DFT (PBEsol) predicts that L12 ScAl3 [Pm-3m] has an intrinsic resistivity at 300 K of 6.3 uOhm cm.

r2SCAN meta-GGA gives Au2PdSn [P-6m2] a N(E) within ~0.2 eV of EF of 0.435 states/eV per atom and an average vF of 7.730 10⁵ m/s.

DFT (PBEsol) gives Mo (7.5 GPa) a c44 of 115.1 GPa, a Hill-averaged Poisson ratio of 0.312, a polycrystalline longitudinal elastic wave velocity vl of 6.783 km/s, a transverse elastic wave velocity in the polycrystal of 3.548 km/s and a Debye temperature (elastic) of 480.2 K. Experiment gives Mo (Im-3m) at ambient pressure a Poisson's ratio of 0.31 (polycrystal, 295 K), a transverse speed of sound of 3350 m/s (298 K) and a Debye temperature of 375 K (calorimetric, heat capacity fit). Experiment gives Mo (bcc, Im-3m) at ambient pressure a longitudinal speed of sound of 6250 m/s. Experiment gives Mo (body-centered cubic, Im-3m) at ambient pressure a C44 of 109 GPa (quoted earlier experiment).

r2SCAN+rVV10 gives Li2WO4-IV a ρ_calc of 6.29 g/cc and a crystal binding energy relative to isolated atoms of 5.72 eV per atom.

HSE06 hybrid DFT predicts that Tl3OCl [Pm-3m] has a calculated E_gap of 0.00 eV.

r2SCAN meta-GGA predicts that half-Heusler MnIrSb [F-43m] (remark: the magnetic order is undecided) has a maximum local magnetic moment of 3.80 μ_B, a net magnetization of 0.70 T, a magnitude of the spin polarization at the Fermi level of 17 % and an energy gain of the FM state over the most stable alternative spin configuration of 1 meV per magnetic atom. In the lab, it shows a saturation moment per atom of 1.27 μB (C1_b half-Heusler).

r2SCAN+U gives GdMgAlTiO6 [Pc] (remark: the magnetic order is undecided) a maximum local magnetic moment of 6.84 μ_B, a net magnetization of 0.80 T and an energy gain of the FM state over the most stable alternative spin configuration of 0.0 meV per magnetic atom.

r2SCAN+rVV10 gives Ba2SnI6 [P-3] a calculated E_gap of 2.35 eV.

r2SCAN meta-GGA predicts that LiIrTe2 [R-3m] has a volume of 23.4 Å³ per atom.

r2SCAN meta-GGA gives Fe4IrAl8 [I4/mmm] a net magnetization of 0.00 μB/atom.

r2SCAN+rVV10 gives β-CsBiS2 [P21/c] a volume of 33.2 Å³ per atom.

r2SCAN meta-GGA predicts that Rh2CdTe [Fm-3m] has a net magnetization of 0.00 μB/atom.

r2SCAN meta-GGA predicts that Co6IrPd [Fm-3m] has a ρ_calc of 11.24 g/cc, a crystal binding energy relative to isolated atoms of 4.93 eV per atom and a N(EF) of 0.68 per eV per atom.

DFT (PBE) predicts that In2ScN3 [P-3m1] has a hole effective mass (harmonic mean over directions) of 0.420 mₑ, a Hill shear modulus of 100.1 GPa, a Hill-averaged Young's modulus of 251.8 GPa, a c11 of 338.1 GPa and a c12 of 102.2 GPa.

r2SCAN+rVV10 gives TlF [Pbcm] a volume of 20.4 Å³ per atom. In experiments on it, the volume is 21.68 Å³/atom (diffraction).

r2SCAN meta-GGA gives AgSbP2S6 [P21] a ρ_calc of 3.46 g/cc, a formation energy ΔEcp relative to the most competing phases of 12 meV/atom and a crystal binding energy relative to isolated atoms of 3.27 eV per atom.